Calculated properties

We ran r2SCAN meta-GGA on La3SnO (space group Pm-3m, No. 221) and found that its resistivity rise at 300 K is 0.35 % per K, its resistivity at 77 K is 8.4 μΩ cm, its resistivity of 8nm wire along best of three axes at 300 K is 51 μΩ cm, its current weighted mean free path at 300 K is 2.7 nm, its Drude lifetime at 300 K is 5.2 fs and its electronic thermal conductivity by Wiedemann Franz at 300 K is 17 W/(m K).
We ran r2SCAN+rVV10 on Sr3MgP (space group Pm-3m, No. 221) and found that its energy above hull is 105 meV/atom, its cohesive energy is 2.82 eV/atom and its density is 2.57 g/cm³.
When a N atom occupying an O lattice site (N_O) in t-lanthanum orthoniobate is calculated with r2SCAN with HSE06 band edges (remark: further charges may be stable), the unpaired electrons (charge +3) is 0.00, the unpaired electrons (charge +2) is 1, the unpaired electrons (charge 0) is 1 and the unpaired electrons (charge -1) is 0.00.
When LaErS3 (space group Pnma, No. 62) is calculated with r2SCAN meta-GGA, the energy of formation is -2.48 eV/atom.
When NbV2In3 (space group C2/m, No. 12) is calculated with HSE06 hybrid DFT, the lowest optical phonon at the zone centre (negative if imaginary) is 109.5 cm⁻¹.
When a N atom occupying an O lattice site (N_O) in ordered Ga0.5Al1.5O3 (space group P-1, No. 2) (Wyckoff position 2i (0.26, 0.51, 0.0)) is calculated with HSE06 hybrid DFT, the emission width at 300 K (hole capture at charge -1) is 0.77 eV.
When SrSc4Al5 (space group P4/mmm) is calculated with r2SCAN meta-GGA, the volume is 21.1 Å³/atom.
We ran r2SCAN+rVV10 on CsLi2BaCl5 (space group P4/mmm, No. 123) and found that its mean Bader charge (Cs) is 0.87 e, its mean Bader charge (Li) is 0.91 e, its mean Bader charge (Ba) is 1.60 e and its mean Bader charge (Cl) is -0.86 e.
When LaYRh2 (space group Amm2, No. 38) is calculated with r2SCAN meta-GGA, the interband ε2 (3 eV) is 16 and the interband ε2 (5 eV) is 7.6.
When Na2PtH4 (space group I4/mmm, No. 139) is calculated with r2SCAN meta-GGA, the mean linear thermal expansion at 300 K is 41.0 ppm/K, the mean Gruneisen parameter at 300 K is 1.52, the thermal pressure at 300 K is 2.8 MPa/K, the zero point swelling is 3.40 % of volume, the volume at 300 K is 13.60 Å³/atom and the density at 300 K is 4.27 g/cm³. In the lab, Na2PtH4 (I4/mmm) shows a volume of 13.49 Å³/atom (diffraction).
We ran r2SCAN meta-GGA on B3 beryllium selenide and found that its band edge's slope at 300 K (conduction edge at a fixed lattice) is -0.14 meV/K, its band edge's zero point shift (conduction edge at a fixed lattice) is -78 meV and its band edge's shift at 300 K (conduction edge at a fixed lattice) is -99 meV.
When Fe2CoPd3 (space group Cmmm) is calculated with r2SCAN meta-GGA, the plasma frequency is 6.02 eV, the rms Fermi velocity is 5.61 ×10⁵ m/s, the resistivity times mean free path is 10.7 ×10⁻¹⁶ Ω m², the lowest plasma frequency is 5.76 eV, the highest plasma frequency is 6.44 eV and the resistivity times mean free path along best axis is 9.38 ×10⁻¹⁶ Ω m².
We ran r2SCAN meta-GGA on KCu2H3Se2O10 (space group C2/m, No. 12) and found that its nearest neighbours (H–O) is 0.98 Å, its nearest neighbours (Se–O) is 1.62 Å, its nearest neighbours (Cu–O) is 1.94 Å and its nearest neighbours (K–O) is 2.72 Å.
We ran r2SCAN+D4 on zinc-blende aluminium nitride and found that its static permittivity is 8.0. In experiments on AlN (F-43m), the static permittivity is 8.07 (film, from the ellipsometric dielectric function).
When nickel disulphide (space group Pa-3, No. 205) (cell parameters taken from AgS2) is calculated with r2SCAN+SOC, the net moment is 0.66 μB/atom.
When SrAs2O6 (10-13) (space group P63/mcm, No. 193) is calculated with r2SCAN meta-GGA, the surface energy is 0.86 J/m2.
When LiSnP (space group R-3m, No. 166) is calculated with SevenNet-0 (machine-learned potential), the bulk modulus is 42 GPa.
We ran r2SCAN meta-GGA on La3Au4Sn2 (space group C2/m, No. 12) and found that its plasma frequency is 2.76 eV, its rms Fermi velocity is 5.27 ×10⁵ m/s, its resistivity times mean free path is 35.5 ×10⁻¹⁶ Ω m², its lowest plasma frequency is 2.19 eV, its highest plasma frequency is 3.22 eV and its resistivity times mean free path along best axis is 25.8 ×10⁻¹⁶ Ω m².
We ran r2SCAN+rVV10 on the (001) surface of Ba4Fe3Se10 (space group P21/c) (ending in Se over Ba) and found that its tensile surface stress averaged over directions is 0.5 N/m.
We ran r2SCAN meta-GGA on Au2CaSnSe2Te2 (space group C2, No. 5) (remark: doubtful) and found that its mean electron mass is 0.65 m_e.
When AcLuS3 (space group Cmcm, No. 63) is calculated with r2SCAN meta-GGA, the computed band gap is 1.27 eV.
We ran r2SCAN with HSE06 band edges on the Si self-interstitial (Si_i) in devitrite (Na2Ca3Si6O16) (in the growth regime where the defect forms most readily) and found that its formation energy with Fermi level in mid gap is 1.11 eV.
We ran r2SCAN meta-GGA on Ge on Si's site next to O on N's site in beta-Si3N4 (space group P63/m) (remark: the host may rearrange around Ge_Si–O_N(-3); some electrons of Ge_Si–O_N(-3) may be the host's own) and found that its metastable transition level above valence band (-2/-3) is 4.76 eV.
When TaWC (space group P3m1, No. 156) is calculated with r2SCAN meta-GGA, the states at the Fermi level is 0.32 per eV per atom.